CdBeS2 (#122), native Be interstitial (Be_i), in the growth environment that most promotes this defect | r2SCAN with HSE06 band edges (remark: further charges may be stable) | defect formation enthalpy with the Fermi energy at midgap 2.22 eV
CdGeTeO6 (P312) | r2SCAN | lowest Γ-point phonon frequency excluding acoustic modes (imaginary reported as negative) 130.2 cm⁻¹ | orientationally averaged electronic relative permittivity ε_r,∞ 3.766 | static refractive index n(0) averaged over directions 1.941 | n_e − n_o -0.141
Y2RuPt3Al4 (#115) | r2SCAN | shear modulus 40.8 GPa | Young's modulus of elasticity 111 GPa | transverse contraction ratio 0.37 | calculated density 8.89 g/cm3 | bulk modulus 138 GPa | universal anisotropy index A^U 0.12
La2ScAs2 (#127) | r2SCAN | magnetic Curie temperature 68 K | molecular-field ordering temperature 80 K | Weiss constant θ 80 K | magnon band width 102 meV
ordered Mg0.75Zn0.25Te (#215), Zn on the Te site (ZnTe) | HSE06 (remark: further charges may be stable) | E(2+/+) - E_VBM 1.43 eV | E_CBM - E(2+/+) 1.39 eV | E(+/0) - E_VBM 1.53 eV | E_CBM - E(+/0) 1.30 eV | E(0/-) - E_VBM 2.37 eV | E_CBM - E(0/-) 0.45 eV
BaRh4Sb2O12 (#87) | r2SCAN | V_zz(Sb) 7.03 ×10²¹ V/m² | (V_xx − V_yy)/V_zz at the Sb site 0.21 | Sb NQCC (absolute value) 92.4 MHz | highest NQR transition frequency for Sb 27.5 MHz
ordered MgSn0.5Ge0.5P2 (#82) | HSE06 | magnetic moment per atom 0.00 Bohr magnetons per atom
R-3m Ba3Nb2O8(0001) on Cmce Bi2TeO6(110) | r2SCAN+rVV10 with HSE06 band edges | valence band discontinuity ΔE_v (positive if higher in the film) -0.09 eV | conduction band discontinuity ΔE_c (positive if higher in the film) 3.14 eV
TiMnPt6 (#194) | r2SCAN | maximum sphere-projected spin moment 4.16 μB
AgAlSe2 (#140) | HSE06 (remark: doubtful) | calculated E_g (direct) 1.545 eV [experimental value: AgAlSe2 (I-42d): band gap 2.5 eV]
Mg3ReN4 (#31) | r2SCAN | VBM offset between the two spin channels 3.18 eV | opposite-spin conduction band edge above the CBM 0.25 eV
CaLa2GeO6 (R-3) | HSE06+BSE (remark: doubtful) | exciton binding energy (lowest direct state) 0.700 eV | energy of the lowest optically active exciton 5.816 eV | BSE refractive index at 589 nm 2.086
CoNiPd6 (#123) | r2SCAN | real part ε_1 of the complex permittivity for 633 nm light -16 | imaginary part of the dielectric function at 633 nm 21
In5BAs4Sb2 (P3m1) | r2SCAN+SOC | mean atomic volume 28.3 Å³/atom
CsZnBe3F9 (#188) | r2SCAN shifted to the HSE06 gap | direct absorption onset at α = 1 μm⁻¹ 9.84 eV | calculated offset of the absorption onset above the band gap 0.92 eV | direct absorption onset at α = 10 μm⁻¹ 10.43 eV | absorption coefficient at 589 nm from direct transitions 0.00 per μm | ideal solar cell efficiency η (thickness L = 0.5 μm, direct absorption) 0.0 %
NbOI3 (#5) | r2SCAN+rVV10 and r2SCAN (remark: signs depend on the cell's orientation) | piezoelectric coefficient d34 -3.1 pC/N | piezoelectric coefficient d36 -0.2 pC/N